monoclinic LaSc₂Rh₉ (space group C2/m, monoclinic) / DFT (r2SCAN) / density of electronic states g(E) within roughly 0.4 eV on either side of the Fermi level 0.942 states/eV per atom
β-magnesium molybdate (space group C2/m, monoclinic) / r2SCAN+U / volume per atom 13.4 A^3/atom; vs expt.: volume 13.23 Å³/atom (293 K, diffraction)
cubic Ce₂Pa₂O₇ (space group Fd3̄m, cubic) / DFT (r2SCAN) / interstitial electron count per f.u. 0.03
orthorhombic Ba₄NiSbO₈ (space group Cmmm, orthorhombic) / r2SCAN+U / modulus of the Ni atomic spin moment with SO coupling 1.22 Bohr magnetons
(101̄0) rhombohedral PbPtF₆ surface (space group R3̄m, rhombohedral), F-terminated, with 2 F and PbPt beneath / DFT (r2SCAN) / E_surf 0.25 J/m²
monoclinic CaRuCl₆ (space group C2/m, monoclinic) / r2SCAN+rVV10 / average electron effective mass 16.00 m0
LiYPd2P2 (space group P-3m1) / DFT (r2SCAN) / bare plasma frequency ωpl 5.37 eV / root mean square (RMS) electron velocity on the Fermi surface 6.72 ×10⁵ m/s / ρ·λ 11.8 ×10⁻¹⁶ Ω m² / plasma frequency along the direction where it is lowest 4.99 eV / Drude plasma energy (maximum over directions) 5.55 eV / resistivity–mean free path product along the best axis 10.7 ×10⁻¹⁶ Ω m²
orthorhombic CsSmCdTe₃ (space group Cmcm, orthorhombic) / r2SCAN+rVV10 (remark: without LO-TO splitting) / highest Γ-point phonon frequency 165 1/cm
Cs2KCoF6 (space group Fm-3m) / DFT (r2SCAN) / density of electronic states g(E) within roughly 0.2 eV on either side of the Fermi level 0.832 states/eV per atom / spin polarisation in the vicinity of the Fermi level -100 % / largest local magnetic moment (spin contribution) 3.216 Bohr magnetons
rhombohedral CaMgP₂Se₆ (space group R3, rhombohedral), freestanding sheet, 3-layer / HSE06+D3 / calculated direct band gap 3.160 eV
monoclinic zirconium dioxide, titanium-vacancy pair (Ti_Zr–v_O) / hybrid DFT (HSE06) / charge-state transition level (3+/2+) under the CBM 4.97 eV / charge-state transition level (2+/+) referenced to the VBM 3.18 eV / charge-state transition level (2+/+) under the CBM 2.03 eV / charge-state transition level (+/0) referenced to the VBM 4.17 eV / charge-state transition level (+/0) under the CBM 1.04 eV
La₂NiPt₀.₅Ti₀.₅O₆ (space group P2₁/c, monoclinic), disordered solid solution / r2SCAN+U / volume per atom 12.3 A^3/atom